Calculated properties

Fe2Sn13 (P-1, triclinic) by DFT (PBEsol) → Debye temperature (elastic) 184.4 K
LiSbAs2 (I-42d, tetragonal) by DFT (PBEsol) → Debye temperature (elastic) 169.0 K
LiI (P63/mmc) by vdW-DF-C09 → Debye temperature (elastic) 211.5 K [lab value: LiI (Fm-3m): Debye temperature 200 K (from the low-temperature heat capacity)]
Sc2Ga2InN5 (Immm) by PBE0 → Debye temperature (elastic) 682.6 K
Cu2AgVTe4 (P-42m) by PET-OMAD-S (machine-learned potential) → Debye temperature (elastic) 155.6 K
Hf2Ti2CN2 (Imm2, orthorhombic) by DFT (PBEsol) → Debye temperature (elastic) 534.3 K
Ta6WIr5 (Cmmm) by SevenNet-0 (machine-learned potential) → Debye temperature (elastic) 188.6 K
PtSnTe (Pca2_1, orthorhombic) by DFT (PBEsol) → Debye temperature (elastic) 268.0 K
ZrSiP2 (Pm, monoclinic) by DFT (PBEsol) → Debye temperature (elastic) 573.9 K
ScInN2 (Pmmm) by r2SCAN meta-GGA → Debye temperature (elastic) 633.3 K
Zr8Cu2AsP (P422, tetragonal), (1+1) SL by PET-OMat-S (machine-learned potential) → Debye temperature (elastic) 302.2 K
AlTaNi2 (P4/mmm) by HSE06 hybrid DFT → Debye temperature (elastic) 383.5 K [lab value: AlTaNi2 (Heusler, Fm-3m): Debye temperature 299 K]
K2PbSSe (P2_1/m, monoclinic) by DFT (PBEsol) → Debye temperature (elastic) 136.9 K
RhIn2 (P4/mmm, tetragonal) by DFT (PBEsol) → Debye temperature (elastic) 282.2 K
BeZnGeSiAs4 (I-4, tetragonal) by DFT (PBEsol) → Debye temperature (elastic) 380.9 K
ZrNbCAs (P-3m1, trigonal), 15% unlike-species pairs, P-3m1 ordering by PET-MAD-S 1.6 (machine-learned potential) → Debye temperature (elastic) 518.5 K